* Ca3Mg11 (Immm): r²SCAN ratio of absorption cross-section to particle volume for a small sphere suspended in water at wavelengths of 400 to 700 nm 18 μm²/μm³, ratio of absorption cross-section to particle volume for a small sphere suspended in water at wavelengths of 700 to 1350 nm 2.8 μm²/μm³
* BeS (R3m), Be_i: r2SCAN with HSE06 band edges (remark: further charges may be stable) ZPL (h⁺ capture at q = +1) 3.15 eV, reorganization energy for hole capture by the q = +1 defect 1.08 eV, PL peak position for radiative hole capture by the +1 charge state 2.07 eV, emission linewidth at room temperature for hole capture by the +1 charge state 0.63 eV
* TiInCs2I6 (C2/m): r2SCAN+U+rVV10 effective mass of electrons at an angle of 9° to the crystallographic c axis 1.2 mₑ, electron m* (∥ b) 9.0 mₑ, effective mass of conduction electrons along a direction inclined 9° to the reciprocal lattice vector a* 12 mₑ
* rhombohedral MoS2(0001) covered by tetragonal WSi2(001), lattice match 2: r2SCAN+rVV10 (remark: this method failed a lab check: work of separation) ideal work of separation 0.595 J/m^2
* RuSrGe3 (P63/mmc), (11-20) surface plane, slab thickness = 9.2 Å: r²SCAN average nearest-neighbor distance 2.566 Å, distance between the top and bottom atomic planes of the slab 8.586 Å, shortest interatomic distance 2.357 Å
* La2BaS4 (Pnma): r2SCAN+rVV10 barium 5p occupation number per atom 6.0, centre of gravity of the occupied Ba 5p states with respect to the top of the valence band -11.89 eV, lanthanum 5d occupation number per atom 1.8, lanthanum 4f occupation number per atom 0.2, centre of gravity of the occupied La 4f states with respect to the top of the valence band -0.96 eV, sulfur 3p occupation number per atom 4.9
* Ga3Au4AgLa2 (P-4m2): r²SCAN (remark: metallic, and in good metals electrons carry most of the heat) ratio of bulk to shear moduli (K/G) 5.64, vl 3.34 km s⁻¹, transverse sound velocity 1.26 km s⁻¹, average acoustic velocity 1.43 km s⁻¹, characteristic Debye temperature Θ 154 K, minimum lattice thermal conductivity κ_min 0.42 W/(m·K)
* AlNi2Hf2Sb (I-42d): r²SCAN ratio of bulk to shear moduli (K/G) 1.59, vl 5.15 km s⁻¹, transverse sound velocity 3.01 km s⁻¹, average acoustic velocity 3.34 km s⁻¹, characteristic Debye temperature Θ 380 K, minimum lattice thermal conductivity κ_min 0.91 W/(m·K)
* GeTaN3 (C2/m): r²SCAN mean atomic volume 12.6 Å3/atom
* CrCmOS2 (C2/m): r²SCAN formation energy per atom -2.17 eV atom⁻¹
* Al3ZnPt2 (Pmc21): r²SCAN platinum 5d occupation number per atom 9.1, Pt 5d-band center vs. EF (occupied states) -4.47 eV, zinc 3d occupation number per atom 10, Zn 3d-band center vs. EF (occupied states) -7.78 eV, aluminum 3p occupation number per atom 2.3, Al 3p-band center vs. EF (occupied states) -4.60 eV
* RhY4Cl5 (C2/m): r2SCAN+rVV10 closest Y–Rh contact distance 2.66 Å, closest Y–Cl contact distance 2.74 Å
* Ti4ErCa3O12 (Pm): HSE06 (remark: 4f levels left out) calculated Eg (one spin channel) 4.58 eV
* Ti2CuAl3 (P3m1): HSE06 density of electronic states g(E) within roughly 0.4 eV on either side of the Fermi level 0.495 states/eV per atom
* Ir2CaB2 (Fddd), (010) surface plane, slab thickness = 4.6 Å: rMS-RPBEl (remark: doubtful) density of electronic states g(E) within roughly 0.2 eV on either side of the Fermi level 0.356 states/eV per atom
* Ga2O3, Ga migration by the vacancy mechanism, β-phase, charge -3: RPA+ on r2SCAN's orbitals (remark: In 90 sites r2SCAN's value is 1.57 eV, so it may not be converged with the cell's size; not checked against measurements) energy barrier of the shortest elementary jump (3.04 Å) 1.16 eV
* Mo3ZrN (P4/mmm): r²SCAN formation energy per atom -0.60 eV atom⁻¹
* Ga5InTe3Se3 (Cm), +2% strain along [010], no Poisson relaxation: r2SCAN+D3(BJ) wavenumber of the lowest-lying optical phonon at the Brillouin zone centre (negative if imaginary) 42.23 cm⁻¹
* AlRbO2 (Fd-3m): r²SCAN bulk modulus B0 101 GPa
* Ca8Ga8O19 (Cm): r²SCAN maximum directional lattice thermal conductivity at room temperature from the Boltzmann transport equation with r2SCAN 2.49 W/(m·K)
* WMo (Fd-3m): r²SCAN average vibrational frequency of the tungsten atoms 156 cm⁻¹, average vibrational frequency of the molybdenum atoms 208 cm⁻¹
* La4GeSi3 (Cm): r²SCAN elastic modulus c46 -0.7 GPa
* NiO2 (I41/amd): r²SCAN (remark: doubtful: it includes the strain energy of another functional's geometry) formation energy per atom -0.61 eV atom⁻¹
* C26H34O8 (P1): r2SCAN+rVV10 avg. Bader vol. (C) 7.6 Å^3, avg. Bader vol. (H) 6.1 Å^3, avg. Bader vol. (O) 16.7 Å^3
* AlFe2Y6 (Immm): r²SCAN dNN(Fe–Fe) 2.19 Å, closest Y–Fe contact distance 2.85 Å, closest Y–Al contact distance 3.07 Å
* AlCoTa4 (P4/mcc): r²SCAN dNN(Al–Al) 2.51 Å, dNN(Co–Co) 2.51 Å, closest Ta–Co contact distance 2.57 Å
* NiBa4SbO8 (Cmmm), neutral Ba_i, calculated in a cell of 28 atoms: r²SCAN (remark: doubtful) calculated largest Eg near the Fermi energy 1.810 eV, calculated energy gap between occupied and unoccupied states 1.810 eV
* GeSi2 (Imma), at 4 GPa: r²SCAN calculated direct band gap 1.118 eV
* CoTe5 (P2/m), at 3 GPa: r²SCAN (remark: without LO-TO splitting) highest-frequency Γ mode without LO–TO splitting 225 cm⁻¹
* MnRh5 (Cmmm): r²SCAN elastic modulus c11 361 GPa, elastic modulus c12 161 GPa, elastic modulus c13 179 GPa, elastic modulus c22 351 GPa, elastic modulus c23 163 GPa, elastic modulus c33 357 GPa
* FeMg14Sb (P-6m2): r²SCAN μ_0M_s 0.098 T, degree of spin polarisation at the Fermi energy -8 %
* β-AlGaO3: HSE06 calculated minimum vertical gap between the valence and conduction bands 5.20 eV; vs lab value: AlGaO3 (alloy, R-3c): band gap = 6.45 eV (film, XPS energy-loss onset)